Calculated properties

Crystal; Space group; System; Method; Remark; Result; expt.
monoclinic SrAuVTe₃; P2₁/m; -; r2SCAN+rVV10; -; ρ 7.31 g cm⁻³; -
tetragonal Zr₂PtAl₂; P4/mbm; -; r2SCAN; -; "EFG Vzz (Zr) -6.69 ×10²¹ V/m²; asymmetry parameter η of the Zr EFG tensor 0.18; magnitude of the Zr quadrupole coupling constant 28.5 MHz; highest ν_NQR(Zr) 8.48 MHz; EFG Vzz (Al) 1.06 ×10²¹ V/m²"; -
rhombohedral HfPd₄Sn₃; R-3m; -; LAK; -; cell volume per atom 19.8 Å3/atom; -
triclinic Li₃MnV(PO₄)₃; P-1; -; r2SCAN+U; -; "average QTAIM atomic volume of Li 3.2 Å³; average QTAIM atomic volume of Mn 9.9 Å³; average QTAIM atomic volume of V 6.9 Å³; average QTAIM atomic volume of P 2.8 Å³; average QTAIM atomic volume of O 15.5 Å³"; -
cubic Pt₆CuGa; Fm-3m; -; PBEsol with spin–orbit coupling; -; "unscreened plasma energy ħω_pl 4.1 eV; root-mean-square Fermi velocity 0.29 ×10⁶ m/s; sum of the spin-up and spin-down DOS at the Fermi energy 1.14 per eV per atom; EPC constant λ 0.62; transport e-ph coupling strength (λtr) 0.63; energy below which phonons contribute 50% of the transport coupling constant λtr 12 meV"; -
molybdic oxide-II; P2₁/m; -; an optimally tuned hybrid (PBE-based, with a spin-orbit correction); -; calculated lowest direct band gap minus fundamental band gap from the optimally tuned hybrid 0.91 eV; -
trigonal LiIrAg₂H₆; P-3m1; -; HSE06; -; "calculated min. direct gap 3.91 eV; calculated band gap with SOC 2.47 eV; calculated SOC-corrected minimum direct gap 3.71 eV"; -
triclinic CuRu₂(P₂O₇)₂; P-1; at 300 K; r2SCAN; -; "third-order force as a percentage of the second-order force for classical thermal displacements 14; percent of heat-carrying phonon scattering due to four-phonon processes 19; wave-like tunneling share of κL in percent 8"; -
monoclinic VWP₄; Cm; -; r2SCAN; -; "V 3d PDOS per atom integrated over occupied states 4.1; occupied V 3d band centre relative to EF -2.51 eV; W 5d PDOS per atom integrated over occupied states 5.2; occupied W 5d band centre relative to EF -3.90 eV; P 3p PDOS per atom integrated over occupied states 3.4; occupied P 3p band centre relative to EF -4.58 eV"; -
Li3RhH4; Cmcm; -; r2SCAN; -; E_f -0.47 eV atom⁻¹; -
tetragonal Rb₂CdF₂Cl₂; I4/mmm; at 3 GPa; r2SCAN; -; calculated Eg 4.63 eV; -
monoclinic CsRb₂InBr₄; P2/m; -; PBEsol; without LO-TO splitting; highest-frequency Γ mode without LO–TO splitting 100 1/cm; -
P63/m Si3N4(0001) on Fm-3m Pd(111); -; -; r2SCAN+rVV10; "an idealized interface; this method failed its lab check"; "frozen-ion inverse interfacial capacitance -2.4 m²/F; ΔEOT (frozen ions) -0.8 Å"; -
tetragonal Ni₆ZnIn; P4/mmm; -; r2SCAN; -; "average QTAIM atomic volume of Ni 11.7 Å³; average QTAIM atomic volume of Zn 10.7 Å³; average QTAIM atomic volume of In 13.8 Å³"; -
trigonal HgGeTe; P3m1; (01-11) surface, top layer HgGe, then Te; r2SCAN+rVV10; -; electron work function 4.32 eV; -
Dy2O2(SO4); C2/c; -; the Bethe-Salpeter equation for an X-ray absorption spectrum (on r2SCAN's bands); at one of O's 3 sites; Bethe–Salpeter O 1s photoabsorption cross section at the lowest-energy peak 2.57 Mb; -
hexagonal MgV₄AlC₂; P-6m2; -; PBEsol; -; "lowest optical phonon frequency at Γ (imaginary shown as negative) 90.46 1/cm; phonon resistivity ρph perpendicular to c at T = 300 K 26.18 micro-ohm cm; phonon-limited electrical resistivity ρc at 300 K 84.26 micro-ohm cm; λep 0.267; 300 K electron mean free path 6.149 nm"; -
RaCeN2; P63/mmc; -; r2SCAN; -; "energy above the hull (EAH) 0.0 meV/atom; atomization energy per atom 4.88 eV atom⁻¹; ρ 8.49 g cm⁻³; SOC-corrected formation energy -1.133 eV atom⁻¹"; -
rhombohedral SrCaIn₄O₈; R3m; at 600 K; r2SCAN; -; "phonon frequency below which 50% of the heat is carried for a grain size of 100 nm 55 1/cm; phonon frequency below which 90% of the heat is carried for a grain size of 100 nm 168 1/cm"; -
AgGaTeSe; Cc; (110) surface, ending in Te over Ga, from the bulk band edges; r2SCAN+rVV10; -; CBM depth below vacuum 4.52 eV; -
LaCeH2S2; P-6m2; -; r2SCAN; -; Ce magnetic moment 0.92 μ_B; -
V5Sb4; I4/m; -; r2SCAN; -; "F_vib(50 K) 31 meV/atom; F_vib(100 K) 28 meV/atom; F_vib(200 K) 10 meV/atom; F_vib(298 K) -20 meV/atom; F_vib(600 K) -152 meV/atom; F_vib(1000 K) -386 meV/atom"; -
Zr4SnC2P; P-6m2; -; r2SCAN; -; D(EF) with spin-orbit interaction 0.26 per eV per atom; -
orthorhombic MgFeF₄; Cmmm; -; r2SCAN+U; -; "stiffness coefficient c44 52.0 GPa; stiffness coefficient c55 25.4 GPa; stiffness coefficient c66 16.2 GPa"; -
tetragonal Hg₂Cd₂ZnTe₅; I-4m2; at 300 K; r2SCAN+rVV10; -; "50% quantile of the κL-weighted phonon frequency distribution 43 1/cm; 90% quantile of the κL-weighted phonon frequency distribution 80 1/cm"; -
cubic Ta₃Al₂; P4₁32; -; r2SCAN; -; "EFG Vzz (Ta) 12.0 ×10²¹ V/m²; asymmetry parameter η of the Ta EFG tensor 0.68; magnitude of the Ta quadrupole coupling constant 923 MHz; highest ν_NQR(Ta) 188 MHz; EFG Vzz (Al) -1.01 ×10²¹ V/m²; asymmetry parameter η of the Al EFG tensor 0.00"; -
orthorhombic Ag₇Zn₂Ga₂; Imm2; (010) surface, 17.6 Å film; r2SCAN; -; electron work function 4.28 eV; -
orthorhombic Sr₂CrO₄; Pnma; -; HSE06; -; calculated Eg 3.08 eV; Sr2CrO4 (I4/mmm): band gap = 0.3 eV (film, in-plane optical conductivity)
largely disordered TiZr in contact with a-HfO₂, with 4.5 O/nm² at the interface; -; -; r2SCAN; a learned potential made the glass; metal work function after separation from the dielectric 3.646 eV; -
Ga2Ti7O6; C2/m; -; r2SCAN; -; resistivity–mean free path product along the worst axis 92.7 ×10⁻¹⁶ Ω m²; -
tetragonal MnRh₅Co₂; I4/mmm; -; PBEsol; -; E_f 0.00 eV atom⁻¹; -
platinum manganese (110)/InSbS₃(001) interface; -; -; r2SCAN+rVV10; this method failed a lab check: work of separation; work of separation (WoS) 1.60 J m-2; -